## a-Hf$_{0.66}$Ti$_{0.28}$Nb$_{0.06}$O$_{2.03}$
r2SCAN+rVV10 results
remark: a learned potential made the glass
density ρ: 7.728 g/cm3
Young's modulus: 145.287 GPa
average cation coordination number: 6.192
avg. bond length: 2.055 Å
energy of formation ΔE$_{f}$: -3.563 eV/atom

## Li$_{3}$YMg$_{4}$ [Im$\bar{3}$m], (211) slab
r2SCAN meta-GGA results
γ$_{surf}$: 0.62 J/m^2

## K$_{2}$U$_{2}$TiSe$_{6}$ [C2/m]
r2SCAN+rVV10 results
average Bader charge of K: 0.81 e
average Bader charge of U: 1.91 e
average Bader charge of Ti: 1.58 e
average Bader charge of Se: -1.17 e

## V2NiRh3 [Cmmm]
r2SCAN meta-GGA results
modulus of rigidity (G): 120 GPa
Young's modulus: 310 GPa
negative ratio of transverse to axial strain: 0.29
density ρ: 10 g/cm3
bulk modulus (K): 245 GPa
universal elastic anisotropy index: 0.53

## InGa$_{3}$AlAs$_{5}$ [R3m]
r2SCAN+D3(BJ)+SOC results
mean atomic volume: 23.5 Å^3/atom

## InSnSbS [R3m]
r2SCAN+rVV10 results
mean atomic volume: 30.1 Å^3/atom

## K2SrCr2O8 [R-3m]
r2SCAN meta-GGA results
m* of holes parallel to the (001) plane: 2.1 m₀

## Ta$_{2}$MnAl$_{3}$ [R$\bar{3}$m], double counting: fixed, kelvin: 600
r2SCAN+DMFT at 600 K with a fixed double counting, paramagnetic results
paramagnetic DMFT band gap: 0.0 eV
largest DMFT instantaneous local moment m$_{inst}$ along the spin quantisation axis: 2.45 μB

## TiV$_{5}$W$_{6}$ [Immm]
r2SCAN meta-GGA results
mean atomic volume: 14.6 Å^3/atom

## Ge$_{2}$B$_{2}$O$_{7}$ [C2/m]
r2SCAN meta-GGA results
formation energy per atom: -2.00 eV/atom

## TaAg$_{2}$Al$_{3}$ [P4mm]
SOGGA11 results
softest optical mode frequency at q = 0 (negative if unstable): 31.24 cm-1

## CaMgGeO$_{4}$ [Pnma]
r2SCAN meta-GGA results
elastic tensor component C$_{44}$: 56.4 GPa
elastic tensor component C$_{55}$: 57.1 GPa
elastic tensor component C$_{66}$: 46.2 GPa

## CuAgAs2N4 [I-4], in the CuAgP2N4 lattice
HSE06 hybrid DFT results
calculated min. direct gap: 2.505 eV

## Mo$_{5}$Si$_{3}$(110) [I4/mcm]/Fe(110) [Im$\bar{3}$m] stack
r2SCAN+rVV10 results
ideal work of separation (W$_{sep}$): 4.54 J/m^2
shortest nearest-neighbour distance across the interface: 2.27 Å
contact potential difference: -0.56 eV

## TaSi$_{2}$(10$\bar{1}$0) [P6$_{4}$22]/BeO(11$\bar{2}$0) [P6$_{3}$mc] stack
r2SCAN+rVV10 results
remark: this method failed a lab check: work of separation
ideal work of separation (W$_{sep}$): 0.93 J/m^2

## CoAl$_{5}$ [I4/mcm]
r2SCAN meta-GGA results
density ρ: 3.51 g/cm3
ΔE vs. competing phases: 30 meV atom⁻¹
E$_{coh}$: 4.01 eV/atom
density of states at the Fermi level: 0.25 per eV per atom

## BiSb$_{3}$Te$_{6}$ [R3m]
r2SCAN+rVV10 results
m* of holes parallel to the (001) plane: 0.13 m₀
hole effective mass along the c axis: 0.35 m₀

## Cd$_{2}$HgSeTe$_{2}$ [P3m1]
r2SCAN meta-GGA results
density ρ: 6.338 g/cm3
mean nearest-neighbour distance: 2.756 Å
a: 4.547 Å
length of lattice vector c: 11.12 Å
mean Hg-site bond distance (CN = 4): 2.782 Å

## Zr$_{4}$CoPd [P4/mcc]
r2SCAN meta-GGA results
Zr 4d partial density of states at the Fermi level per eV per Zr atom: 1.13
Co 3d partial density of states at the Fermi level per eV per Co atom: 0.80
Pd 4d partial density of states at the Fermi level per eV per Pd atom: 0.13

## Ba$_{3}$SrZnCd [Amm2]
DFT (PBEsol) results
bulk modulus: 17 GPa

## titanium nitride [P$\bar{6}$2m]
r2SCAN meta-GGA results
mean atomic volume: 10.5 Å^3/atom
experiment: TiN (Fm-3m): volume = 9.51 Å³/atom (diffraction)

## amorphous Al2SiO5, H on O's site, mean over sites
HSE06 hybrid DFT results
remark: this method missed its lab check; a learned potential made the glass; HSE06 spreads holes too much in silica; only 3 of 6 sites gave a value; often inside a band
unrelaxed charge transition level from E$_{VBM}$, 0 → -1 in the 0 geometry: 6.22 eV
E$_{CBM}$ − ε$_{vert}$(0→-1): -0.47 eV

## Ga$_{6}$GeAs$_{4}$TeSe$_{4}$ [P1]
r2SCAN meta-GGA results
bulk modulus: 48 GPa

## Np$_{2}$Ni$_{2}$In [P4/mbm], Np-237 Moessbauer spectrometry
r2SCAN meta-GGA results
Np isomer shift δ (vs. NpAl$_{2}$): -9 mm/s